Task: estimate the r²SCAN result for Nb3Ir2Pd (P4/mmm).
Answer: bulk modulus 244 GPa

Task: estimate the r2SCAN+U result for Mg2NiSbO6 (No. 11).
Answer: bulk modulus 163 GPa

Task: estimate the r2SCAN+rVV10 result for InW2O6 (No. 225).
Answer: bulk modulus 241 GPa

Task: estimate the r²SCAN result for Ta4Nb5 (No. 139).
Answer: bulk modulus 188 GPa

Task: estimate the r²SCAN result for LaRh4Ir2 (No. 139).
Answer: bulk modulus 222 GPa

As measured, Cu3Au (Pm-3m) has a bulk modulus of 152 GPa.
Q: What does revPBE give for auricupride (Cu3Au)?
A: The bulk modulus is 129 GPa.

Task: estimate the MACE-MPA-0 (machine-learned potential) result for ordered Pd2Ge0.5Si0.5 (No. 123).
Answer: bulk modulus 130 GPa

Q: What does r²SCAN give for MgZrMn2Ge2 (P4mm)?
A: The bulk modulus is 92 GPa.

Q: What does r2SCAN+rVV10 give for RbLuSe2 (No. 166)?
A: The bulk modulus is 44 GPa.

Task: estimate the r²SCAN result for MoRhIr2 (Ama2).
Answer: bulk modulus 343 GPa

Task: estimate the r²SCAN result for Sc4CoRu (I422).
Answer: bulk modulus 88 GPa

Q: What does r²SCAN give for Ag3P2O7 (No. 74)?
A: The bulk modulus is 69 GPa.

Task: estimate the r²SCAN result for V2Al (No. 139).
Answer: bulk modulus 161 GPa

Q: What does r2SCAN+U give for Bi2NiTiO6 (No. 14)?
A: The bulk modulus is 173 GPa.

Task: estimate the r²SCAN result for CaYSe2 (R-3m).
Answer: bulk modulus 67 GPa

Task: estimate the r2SCAN+rVV10 result for RbAuBr2Cl (No. 12).
Answer: bulk modulus 20 GPa

Q: What does r²SCAN give for Gd2WO6 (No. 19)?
A: The bulk modulus is 142 GPa.

Task: estimate the r2SCAN+rVV10 result for Cs12TiPb5Sn3S4 (P1).
Answer: bulk modulus 13 GPa

Task: estimate the r²SCAN result for BaSc2(SeO3)4 (No. 2).
Answer: bulk modulus 43 GPa

Task: estimate the r²SCAN result for La3ScIn12 (P4/mmm).
Answer: bulk modulus 56 GPa

Task: estimate the r²SCAN result for Pr2Cu7Al3 (No. 10).
Answer: bulk modulus 107 GPa

Q: What does r2SCAN+rVV10 give for Li2Pd(OH)6 (No. 147)?
A: The bulk modulus is 51 GPa.

Task: estimate the r²SCAN result for ZrMn4Al (No. 216).
Answer: bulk modulus 51 GPa

Task: estimate the r²SCAN result for Ga2SiO5 (No. 58).
Answer: bulk modulus 144 GPa

Task: estimate the r²SCAN result for BaHf(AsO4)2 (No. 147).
Answer: bulk modulus 36 GPa

Q: What does r2SCAN+rVV10 give for ordered ZrSe1.5S1.5 (No. 6)?
A: The bulk modulus is 40 GPa.

Q: What does r2SCAN+rVV10 give for RhPdIn2 (No. 123)?
A: The bulk modulus is 159 GPa.

Q: What does HISS give for Cd2SeTe (P3m1)?
A: The bulk modulus is 48 GPa.

Q: What does r2SCAN+rVV10 give for Sr2ZnAl (No. 160)?
A: The bulk modulus is 22 GPa.

Task: estimate the EAM (force field) result for Fe7Co (No. 187).
Answer: bulk modulus 114 GPa

Q: What does r²SCAN give for Cu2MnTe2 (No. 216)?
A: The bulk modulus is 64 GPa.

When Sr (Fm-3m) is measured, the bulk modulus is 11.61 GPa.
Q: What does GGA-PBEsol give for bcc strontium?
A: The bulk modulus is 13 GPa.